Computed values

melt-quenched amorphous Ge0.27Te0.73 was studied in r2SCAN+rVV10 (remark: a learned potential made the glass), where its vibrational contribution to the entropy at room temperature equals 5.77 k_B per atom and its zero-point vibrational energy (ZPVE) equals 19.6 meV/atom. intermetallic Ti5Co (P6_3/mmc) was studied in DFT-r2SCAN, where its hull distance equals 100 meV/atom, its cohesion energy equals 4.73 eV atom⁻¹, its DOS at the Fermi level equals 1.15 per eV per atom, its γ_band equals 16.32 mJ/(mol K²) and its ρ_calc equals 5.18 g/cm^3. ScBa3Te2O9 (P-3m1) was studied in DFT-r2SCAN, where its hull distance equals 116 meV/atom, its cohesion energy equals 5.10 eV atom⁻¹, its DOS at the Fermi level equals 0.12 per eV per atom, its γ_band equals 4.2 mJ/(mol K²), its ρ_calc equals 6.34 g/cm^3 and its ΔHf (incl. SOC) equals -2.412 eV atom⁻¹. Within PBEsol+DMFT, the tantalum vanadium nitride TaV5N3 (Cm) is found to have a Sommerfeld parameter γ of 14.355 mJ/(mol K²). Ra2PdO4 (I4/mmm) was studied in DFT-r2SCAN, where its hull distance equals 30 meV/atom, its cohesion energy equals 4.48 eV atom⁻¹, its DOS at the Fermi level equals 0.52 per eV per atom, its γ_band equals 8.61 mJ/(mol K²), its ρ_calc equals 8.89 g/cm^3 and its ΔHf (incl. SOC) equals -1.862 eV atom⁻¹. Within r2SCAN+rVV10, CdI2-type PtO2 is found to have a heat capacity at constant volume (50 K) of 7.2 J/(mol K), a heat capacity at constant volume (100 K) of 16.8 J/(mol K), a heat capacity at constant volume (200 K) of 36.9 J/(mol K), a heat capacity at constant volume (298 K) of 51.6 J/(mol K), a heat capacity at constant volume (600 K) of 67.5 J/(mol K) and a heat capacity at constant volume (1000 K) of 72.0 J/(mol K). Within PBEsol+DMFT, the chromium selenide Cr3Se4 (R-3) is found to have a Sommerfeld parameter γ of 12.054 mJ/(mol K²). Within PBEsol with spin–orbit coupling, C15 Pt2La is found to have an electron–phonon coupling constant λ of 0.23, a percentage of the electron-phonon coupling constant λ from the three lowest branches of 24 %, a superconducting Tc of 0.00 K, a Tc (anisotropic) of 0.00 K, an electronic heat capacity coefficient renormalised by electron-phonon coupling of 3.1 mJ/(K² mol of formula units) and a DOS at EF summed over both spin channels of 0.36 per eV per atom. In the lab, it shows a superconducting temperature of 0.46 K and a Sommerfeld coefficient of 1.17 mJ/(mol K²) (low-temperature heat capacity). Within PBEsol+DMFT, intermetallic Sc2Fe2CoAl (C2/m) (-1% biaxial strain in the (100) plane) is found to have a Sommerfeld parameter γ of 66.78 mJ/(mol K²). the hafnium nitride Hf4N3 (R3m) was studied in DFT-r2SCAN, where its hull distance equals 53 meV/atom, its cohesion energy equals 7.33 eV atom⁻¹, its DOS at the Fermi level equals 0.38 per eV per atom, its γ_band equals 6.23 mJ/(mol K²), its ρ_calc equals 13.55 g/cm^3 and its ΔHf (incl. SOC) equals -1.642 eV atom⁻¹. Within first-order quasi-harmonic phonons in HSE06 (with r2SCAN's k-mesh correction), β′-ZnCu is found to have an average linear thermal expansion coefficient at room temperature (HSE06) of 21.1 10⁻⁶/K, a mode-averaged Gruneisen parameter ⟨γ⟩ from HSE06 at room temperature of 2.21, a thermal pressure coefficient γV at room temperature calculated with HSE06 of 6.76 MPa/K, a B_Reuss at room temperature from HSE06 of 100.5 GPa, a specific heat at constant pressure at room temperature calculated with HSE06 of 50.2 J/(mol K) and a HSE06 volume at room temperature including vibrational effects of 13.27 Å³ per atom. Experiment gives ZnCu (Pm-3m) a bulk modulus of 116.2 GPa (298 K, adiabatic), a heat capacity of 49.2 J/(mol K) (298 K) and a volume of 12.77 Å³/atom (diffraction). the yttrium bismuth sulfide YBiS (P4/nmm) was studied in r2SCAN+rVV10, where its hull distance equals 122 meV/atom, its cohesion energy equals 4.80 eV atom⁻¹, its DOS at the Fermi level equals 0.30 per eV per atom, its γ_band equals 2.10 mJ/(mol K²), its ρ_calc equals 6.36 g/cm^3 and its ΔHf (incl. SOC) equals -1.475 eV atom⁻¹.